* InO$_{3}$H$_{3}$ in R3c: r²SCAN+rVV10 volumetric mass density 4.34 g/cm^3, formation energy ΔE$_{cp}$ relative to the most competing phases 43 meV/atom, cohesion energy 3.97 eV per atom; vs lab value: InO3H3 (Im-3): density 4.4 g/cm³
* Eu-Pd-In compound EuPdIn in Pnma: PBE atomic volume 24 A^3/atom; vs lab value: volume 23.71 Å³/atom (diffraction)
* cesium sodium cobalt iodide CsNaCoI$_{4}$ in Pnma: r²SCAN+rVV10 formation energy -1.0 eV per atom
* KTaB$_{2}$O$_{6}$ in R-3: HSE06 magnetic moment 0.0 μB/atom